Calculated properties

DFT-r2SCAN predicts that Th2ZnSi2 in Immm has a V/N of 22.2 Å³ per atom.
DFT-PBEsol gives TaNbC in P3m1 a V/N of 13.7 Å³ per atom.
revTPSS predicts that MgCNi3 in Pm-3m has a V/N of 10.8 Å³ per atom.
DFT-r2SCAN gives Li4MoO5 in P-1 a V/N of 8.8 Å³ per atom. When it is measured, the volume is 8.91 Å³/atom (diffraction).
DFT-r2SCAN gives Sr4Cu3GaO8 in I4/mmm a V/N of 13.9 Å³ per atom.
vdW-DF2 predicts that Heusler ScPd2Sn has a V/N of 19.7 Å³ per atom. Experimentally, ScPd2Sn (Fm-3m) has a volume of 17.19 Å³/atom (diffraction).
HSEsol predicts that YAgSe2 in I4_1/amd has a V/N of 23.6 Å³ per atom.
DFT-r2SCAN predicts that MoOs5Si4 in P4/mmm has a V/N of 13.1 Å³ per atom.
r2SCANh predicts that NaRhS2 in R-3m has a V/N of 17.5 Å³ per atom.
DFT-PBEsol predicts that CdSc2Se4 in I-4 has a V/N of 28.6 Å³ per atom.
r2SCAN+rVV10 gives Ba2GeBr in Pnma a V/N of 34.9 Å³ per atom.
r2SCAN+D3(BJ) gives ordered ReSSe0.25Te0.75 in Pm a V/N of 20.9 Å³ per atom.
DFT-r2SCAN predicts that PrB6 in Pm-3m has a V/N of 10.1 Å³ per atom. In the lab, it shows a volume of 10.00 Å³/atom (diffraction).
DFT-r2SCAN predicts that ordered CaSn0.5Ge0.5Te2 in Cm has a V/N of 32.2 Å³ per atom.
DFT-PBE predicts that Hf2TaNbC4 in P4/mmm has a V/N of 11.8 Å³ per atom.
PET-OMAD-S (machine-learned potential) predicts that Sr2Bi in I4/mmm has a V/N of 37.8 Å³ per atom. As measured, it has a volume of 36.98 Å³/atom (diffraction).
DFT-PBEsol predicts that Ba4Ta2O9 in P-3m1 has a V/N of 16.6 Å³ per atom. When Ba4Ta2O9 (P63/m) is measured, the volume is 17.83 Å³/atom (diffraction).
PBE+D3(BJ) gives CsO3Cl in R3m a V/N of 20.2 Å³ per atom. Experimentally, it has a volume of 19.67 Å³/atom (298 K, diffraction).
r2SCAN+rVV10 predicts that Sr2RhH5 in P4/nmm has a V/N of 13.6 Å³ per atom.
DFT-PBEsol predicts that InBPSb in R3m ((0001) biaxial strain, ε = +1.5%) has a V/N of 22.0 Å³ per atom.
DFT-PBEsol gives ordered Cd0.5Zn0.5Te in R3m a V/N of 31.1 Å³ per atom.
DFT-r2SCAN gives In2NAs in R3m a V/N of 21.5 Å³ per atom.
DFT (LDA) gives K4HgP2 in R-3m a V/N of 32.5 Å³ per atom. In experiments on K4HgP2 (R-3m), the volume is 35.78 Å³/atom (diffraction).
DFT-PBE predicts that Eu4MnS5 in I4 has a V/N of 23.7 Å³ per atom.
MEAM (force field) gives rock-salt TiN in Fm-3m (+0.8% uniaxial strain along [111]) a V/N of 9.6 Å³ per atom. In experiments on unstrained TiN (Fm-3m), the volume is 9.49 Å³/atom (diffraction).
WC gives SiGe in P-6m2 (-2.4% biaxial strain in the (10-10) plane) a V/N of 20.7 Å³ per atom.
r2SCAN+U predicts that Ra2MnCl6 in P-3 has a V/N of 27.3 Å³ per atom.
DFT-PBE predicts that La2MoO6 in C2/c has a V/N of 15.2 Å³ per atom. Experimentally, La2MoO6 (I-42m) has a volume of 14.85 Å³/atom (diffraction).
PET-OMAD-S (machine-learned potential) gives Ge3Si in P-4m2 a V/N of 22.0 Å³ per atom.
DFT-r2SCAN predicts that SrPtSb-type BaPtAs has a V/N of 26.1 Å³ per atom.
DFT (LDA) gives NiAs-type PdTe a V/N of 20.4 Å³ per atom. Experimentally, it has a volume of 21.17 Å³/atom (diffraction).
TPSS predicts that InN has a V/N of 16.0 Å³ per atom. In the lab, it shows a volume of 15.39 Å³/atom (diffraction).